* FeNiSi4 (space group R-3m): DFT-r2SCAN bulk modulus B<sub>0</sub> 187 GPa
* hexagonal Ti<sub>4</sub>GePN<sub>2</sub> (space group P-6m2, No. 187): PET-OMat-S (machine-learned potential) bulk modulus B<sub>0</sub> 173 GPa
* triclinic V<sub>2</sub>O<sub>3</sub> (space group P-1, No. 2): r2SCAN+U bulk modulus B<sub>0</sub> 192 GPa; vs experimental value: V2O3 (α-Al2O3 type (trigonal), R-3c): bulk modulus 165.79 GPa (single crystal, 273 K, isothermal, Hill average, ultrasonic pulse)
* rhombohedral MgB<sub>2</sub>GeO<sub>6</sub> (space group R-3, No. 148): PET-OMAD-S (machine-learned potential) bulk modulus B<sub>0</sub> 157 GPa
* rhombohedral In<sub>4</sub>P<sub>2</sub>AsSb (space group R3m, No. 160): DFT-PBEsol bulk modulus B<sub>0</sub> 56 GPa
* monoclinic ordered Hg<sub>0.5</sub>Zn<sub>0.5</sub>Se (space group Cm, No. 8): r2SCAN+rVV10 bulk modulus B<sub>0</sub> 60 GPa
* monoclinic Al<sub>2</sub>Pt<sub>5</sub>Pd<sub>5</sub> (space group C2/m, No. 12): DFT-r2SCAN bulk modulus B<sub>0</sub> 213 GPa
* triclinic Na<sub>2</sub>KP<sub>3</sub>O<sub>9</sub> (space group P-1, No. 2): DFT-r2SCAN bulk modulus B<sub>0</sub> 34 GPa
* trigonal C<sub>6</sub>H<sub>15</sub>BrN<sub>3</sub>NaO<sub>3</sub> (space group P31c, No. 159): r2SCAN+rVV10 bulk modulus B<sub>0</sub> 23 GPa
* Tm3ScV4Ge4 (space group P4mm): DFT-r2SCAN bulk modulus B<sub>0</sub> 93 GPa
* monoclinic GaInK<sub>2</sub>SeS<sub>3</sub> (space group C2/c, No. 15): DFT-r2SCAN bulk modulus B<sub>0</sub> 29 GPa
* tetragonal Ni<sub>5</sub>SiS<sub>2</sub> (space group I4/mmm, No. 139): r2SCAN+rVV10 bulk modulus B<sub>0</sub> 69 GPa
* cubic Al<sub>3</sub>Mn<sub>2</sub> (space group P4<sub>1</sub>32, No. 213): DFT-r2SCAN bulk modulus B<sub>0</sub> 85 GPa
* weberite-type FeZnAg<sub>2</sub>F<sub>7</sub>: r2SCAN+U bulk modulus B<sub>0</sub> 82 GPa
* rhombohedral Au<sub>4</sub>PtLa (space group R3m, No. 160): DFT-r2SCAN bulk modulus B<sub>0</sub> 134 GPa
* K2ZnSi (space group Cmcm): DFT-r2SCAN bulk modulus B<sub>0</sub> 19 GPa
* Mg6Ag2Pd (space group P-3m1): DFT-PBEsol bulk modulus B<sub>0</sub> 60 GPa
* Cr2UO6 (space group P-31m): r2SCAN+U bulk modulus B<sub>0</sub> 219 GPa
* cubic Cu<sub>4</sub>IrMo (space group F-43m, No. 216): DFT-PBEsol bulk modulus B<sub>0</sub> 239 GPa
* tetragonal AlInCu<sub>2</sub>Te<sub>4</sub> (space group I-4, No. 82): HSE12 bulk modulus B<sub>0</sub> 50 GPa
* monoclinic Fe<sub>17</sub>Y<sub>2</sub>C<sub>2</sub> (space group C2/m, No. 12): DFT-r2SCAN bulk modulus B<sub>0</sub> 148 GPa
* trigonal Al<sub>3</sub>P<sub>2</sub>As (space group P3m1, No. 156): DFT-PBEsol bulk modulus B<sub>0</sub> 82 GPa
* tetragonal AuPd<sub>4</sub>Ba<sub>2</sub>Ge<sub>3</sub> (space group P-4m2, No. 115): DFT-r2SCAN bulk modulus B<sub>0</sub> 87 GPa
* hexagonal Ti<sub>3</sub>SiC<sub>2</sub> (space group P6<sub>3</sub>/mmc, No. 194): HSE06+D3 bulk modulus B<sub>0</sub> 225 GPa; vs experimental value: bulk modulus 206 GPa (diamond-anvil cell XRD)